compound; symmetry; case; method; V/N [Å3/atom]; experimental value
BaCaISb; R-3m; -; r2SCAN+rVV10; 42.3; -
CuH3Na2; Cmce; -; r²SCAN; 11.9; -
As2Ba3HgNa2S2; P-3m1; -; r²SCAN; 31.5; -
Ca4Ga3Sn; Pmm2; -; r²SCAN; 27.4; -
Al4Cr; Im-3m; -; GGA-PBEsol; 18.0; -
MnPt2Ti; I4/mmm; -; GGA-PBEsol; 14.4; -
Cu9GaMg2Sn4Te16; P-4; -; r²SCAN; 29.2; -
CsCu3Er2S5; Cmcm; -; r²SCAN; 20.8; volume 21.11 Å³/atom (diffraction)
LaPt2Sb2Sr; P-3m1; -; OFR2; 25.8; -
BaYbS2; R-3m; -; r2SCAN+rVV10; 26.3; -
AgCuMgSnTe4; I-4; -; HSE; 31.8; -
Mg2NiP2; Immm; -; r2SCAN+rVV10; 18.6; -
WHfTe4; Cm; -; r2SCAN+rVV10; 27.1; -
AsHS2; Pna21; -; r²SCAN; 21.2; -
S3Zr; P21/m; -; HSE06+D3; 19.8; -
Cr2GaNaO8; C2/m; (100) plane strained biaxially by +1.2%; GGA-PBEsol; 13.5; -
LaAsS; P21/m; -; r2SCAN+rVV10; 23.9; -
Cs5AuAsP; R3m; -; r²SCAN; 39.3; -
IrSeSi; P21/c; -; GGA-PBEsol; 17.0; -
Hg4S4SeZn; R3m; -; MACE-MPA-0 (machine-learned potential); 26.4; -
Bi4Cu2Sn2Sr; P2/m; -; r²SCAN; 28.1; -
ordered Ga0.2Al0.8As; R3m; -; r2SCAN+D3(BJ); 22.5; -
HInS; P-6m2; -; GGA-PBEsol; 14.3; -
AgMnO6Te; P-31c; -; r²SCAN; 11.7; -
Mg2HfTiN4; P-1; P2/m order; HSE; 10.4; -
Ac2HfRb2Se6; C2/m; -; r2SCAN+rVV10; 35.4; -
As2Ba3Sb2SrZn2; Pm; -; r²SCAN; 34.3; -
Heusler AlCu2Hf; Fm-3m; -; r²SCAN; 14.6; -
InPd4Sb3Sr2; P-4m2; -; r²SCAN; 23.2; -
MoSe6Te2Zr3; P3m1; external pressure of 4.5 GPa; rev-vdW-DF2; 22.6; -
AlF6LiSr; P-31c; -; SCAN; 12.5; -
As2In6SSe5; Cm; -; r2SCAN+rVV10; 28.1; -